Simulation summary

Formula	Space group	System	experiment	Theory	Remark	Result
KHCl2	R-3m	with the lattice vectors of KHBr2	-	HISS	-	calculated E_gap 6.83 eV
Zn3BeAl8O16	I-42d	interstitial H	-	r2SCAN meta-GGA	-	interstitial hydrogen binding energy -3.08 eV; V(host + one H atom) − V(host) 3.1 Å³; change in total magnetic moment of the cell on adding one H atom 1 μ_B
C19H13BrOS	P-1	-	-	r2SCAN+rVV10	-	distance to the convex hull 191 meV per atom; E_coh 5.28 eV atom⁻¹; ρ 1.72 g cm⁻³
CuBe2GaS4	I-42m	at 600 K	-	r2SCAN meta-GGA	-	cubic force at classical thermal amplitudes (% of harmonic) 24; percentage of the inverse lifetime of heat-carrying phonons due to four-phonon collisions 18; tunnelling contribution as a percentage of thermal conductivity 3
BaRh2SnGe	I4mm	Mössbauer signal from 119Sn nuclei	-	r2SCAN meta-GGA	-	isomer shift (IS) at the Sn site relative to CaSnO3 or SnO2 1.93 mm/s; quadrupole splitting ΔEQ of Sn -0.15 mm/s; EFG tensor eigenvalue Vzz for Sn 1.81 ×10²¹ V/m²; electric field gradient asymmetry η at the tin nucleus 0.00
cubic GaAs(100) covered by zinc-blende BeTe(100), coincidence cell 2	-	-	-	r2SCAN+rVV10	-	valence band offset ΔEv (positive if lower in GaAs) 0.12 eV
chalcopyrite BeSnAs2	-	temperature: 300 K	-	r2SCAN meta-GGA	-	cubic force at classical thermal amplitudes (% of harmonic) 16; percentage of the inverse lifetime of heat-carrying phonons due to four-phonon collisions 8; tunnelling contribution as a percentage of thermal conductivity 0.00
ordered Hg0.25Cd0.75Se2	R-3	-	-	HSE06 hybrid DFT	-	calculated direct band gap 1.35 eV
Li4Ba3Bi4	Immm	-	-	r2SCAN+rVV10	-	shear modulus μ 23.8 GPa; elastic modulus 57.0 GPa; ν 0.20; ρ 6.40 g cm⁻³; K 31.1 GPa; universal anisotropic index 0.40
(010)-oriented InSbTe4 surface	C2/m	8.6 Å thick film	-	r2SCAN meta-GGA	-	WF 4.99 eV
K2CdPt2O6	C2/m	-	-	r2SCAN meta-GGA	-	average Bader volume of K 18.5 Å³; average Bader volume of Cd 14.1 Å³; average Bader volume of Pt 13.6 Å³; average Bader volume of O 13.2 Å³
defect stannite zinc indium selenide	-	-	ZnIn2Se4 (I-4): electronic permittivity = 6.84 (film, nanostructure, transmittance and reflectance)	r2SCAN and r2SCAN+rVV10	-	optical dielectric constant 6.86; ionic contribution to the dielectric constant 3.49; refractive index n 2.62; birefringence δ 0.010; below-gap reflectance 0.200; electronic dipole polarizability 29.7 Å³ per formula unit
Sc2S3	Fddd	-	-	r2SCAN meta-GGA	-	αh 1.29; hole-polaron binding energy Eb 61 meV; polaron-renormalised hole mass 0.97 m_0; effective longitudinal optical phonon frequency 46 meV
ordered Ba0.5Sr0.5SeO4	R-3	conduction electrons	-	r2SCAN with spin–orbit coupling	-	maximum S²σ/τ at 300 K 3.0 ×10¹⁰ W/(m K² s); maximum S²σ/τ at 600 K 8.2 ×10¹⁰ W/(m K² s); maximum S²σ/τ at 900 K 14 ×10¹⁰ W/(m K² s)
CuAuSe3	C2/c	-	-	r2SCAN meta-GGA	-	E_f 0.00 eV atom⁻¹
amorphous In2O3	-	C on O's site	-	HSE06 hybrid DFT	this method failed its lab check; a learned potential made the glass; only 3 of 6 sites gave a value; often metastable	site-to-site standard deviation of the ε(0/-1) transition level relative to the valence band maximum 0.13 eV; site-to-site standard deviation of the ε(0/-2) transition level relative to the valence band maximum 0.24 eV
Na2Cu2ZrSe4	C2/m	-	-	HSE06 hybrid DFT	-	calculated direct band gap 0.39 eV; calculated band gap including spin-orbit coupling 0.36 eV; calculated direct gap Eg,dir with spin-orbit coupling included 0.36 eV
TaPt2S2Se4	P3m1	with the lattice vectors of TaSn2S2Se4	-	r2SCAN+rVV10	-	average nearest-neighbor distance 2.510 Å; average nearest-neighbor distance at the 6-coordinate Pt site 2.488 Å
largely disordered Pb3Be gate electrode on a-ZrO2, with 7 O/nm² at the interface	-	-	-	r2SCAN meta-GGA	a learned potential made the glass	vacuum work function of the separated metal slab 4.601 eV
carbon dioxide (CO2)	Pbcn	P = 4.5 GPa	-	DFT-LDA	-	electron effective mass m* 1.54 m_0
ScSnSbTe4	R3m	-	-	r2SCAN+rVV10	-	calculated E_gap 0.47 eV
BaYZn4	P6/mmm	-	-	r2SCAN meta-GGA	-	interband imaginary permittivity ε″ at 0.5 eV 57; interband imaginary permittivity ε″ at 0.75 eV 43; interband imaginary permittivity ε″ at 1 eV 30; interband imaginary permittivity ε″ at 1.25 eV 20; interband imaginary permittivity ε″ at 1.5 eV 16; interband imaginary permittivity ε″ at 2 eV 15
La4Ti3O12	R-3	holes	-	HSE06 with spin–orbit coupling	-	Seebeck coefficient α for a doping density of 1e+18/cm³ at 300 K 679 uV/K; Seebeck coefficient α for a doping density of 1e+19/cm³ at 300 K 482 uV/K; Seebeck coefficient α for a doping density of 1e+20/cm³ at 300 K 294 uV/K; Seebeck coefficient α for a doping density of 1e+21/cm³ at 300 K 136 uV/K
MgZnMoO5	C2/m	-	-	r2SCAN meta-GGA	-	ρ 3.94 g cm⁻³; decomposition energy ΔEd (compound minus competing phases) 69 meV per atom; E_coh 5.09 eV atom⁻¹